With r²SCAN+rVV10, we obtain for NaClO4·2H2O in P-1 a second-order elastic constant C44 of 7.0 GPa, a second-order elastic constant C55 of 3.3 GPa, a second-order elastic constant C66 of 12.4 GPa, a second-order elastic constant C14 of 1.1 GPa, a second-order elastic constant C15 of -3.1 GPa and a second-order elastic constant C16 of 0.6 GPa.

With r2SCAN, we obtain for Y7Ta3O18 in P-1 a K_0 of 171 GPa.

Calculations on ScCo3Zn9 in C2/m with r2SCAN yield a mass density of 7.48 g/cm^3, an energy above the lowest-energy combination of other phases of 20 meV/atom, a cohesive energy per atom of 2.55 eV atom⁻¹ and a DOS(E_F) of 0.44 per eV per atom.

With r2SCAN, we obtain for high-temperature monoclinic BiPO4 a density of states effective mass for electrons of 0.97 mₑ, a N_c at 300 K of 2.4e+19 cm⁻³, an energy offset of the second conduction band from the first of 0.45 eV, a valence-band hole effective mass of 0.89 mₑ, a hole density-of-states effective mass of 1.7 mₑ and a N_V (300 K) of 5.5e+19 cm⁻³.

Calculations on Si in C2/m with PBEsol yield a mean atomic volume of 20.8 Å^3/atom. Experiment gives Si (Fd-3m) a volume of 20.02 Å³/atom (diffraction).

With HSE06 with spin–orbit coupling, we obtain for electron carriers in BaLa2O4 in Cmcm a 900 K Seebeck coefficient when doped to 1e+18 carriers per cubic centimeter of -597 μV/K, a 900 K Seebeck coefficient when doped to 1e+19 carriers per cubic centimeter of -400 μV/K, a 900 K Seebeck coefficient when doped to 1e+20 carriers per cubic centimeter of -210 μV/K and a 900 K Seebeck coefficient when doped to 1e+21 carriers per cubic centimeter of -68 μV/K.

With r2SCAN, we obtain for ScV6Sn6 in P6/mmm a plasma frequency of 2.03 eV, a v_F,rms of 3.26 ×10⁵ m/s, a λ × ρ_0 of 41.5 ×10⁻¹⁶ Ω m², a minimum plasma frequency of 1.98 eV, an ω_p,max of 2.11 eV and a ρλ product along the best axis of 35.0 ×10⁻¹⁶ Ω m².

Calculations on Zr on Hf's site next to interstitial O in monoclinic HfO2 in P21/c with PBE0 yield a (2+/0) transition level above the valence band of 1.27 eV and a (0/2−) transition level above the valence band of 2.86 eV.

With r2SCAN, we obtain for Mg2Pd2In in Immm a Pd 4d orbital occupancy per atom of 9.5, a mean energy of the filled palladium 4d states measured from the Fermi level of -3.30 eV, an In 5s orbital occupancy per atom of 1.4, a mean energy of the filled indium 5s states measured from the Fermi level of -5.91 eV, an In 5p orbital occupancy per atom of 2.8 and a mean energy of the filled indium 5p states measured from the Fermi level of -3.08 eV.

With r2SCAN, we obtain for the (01-12) surface of skutterudite Co2Ge3S3 in R-3 (ending in Ge2S2 over Co2GeS, from the bulk band edges) an E_vac − E_VBM of 4.84 eV.

With HSE06, we obtain for CsLiUBr6 in P-31c a highest U on-site moment magnitude within atom-centered spheres of 1.94 μB.

Calculations on the (010) facet of Co3PdNi in Cmcm (film 11.2 angstroms in thickness) with MS-B86bl (remark: doubtful: it includes the strain energy of another functional's geometry) yield a surface formation energy of 1.72 J/m^2.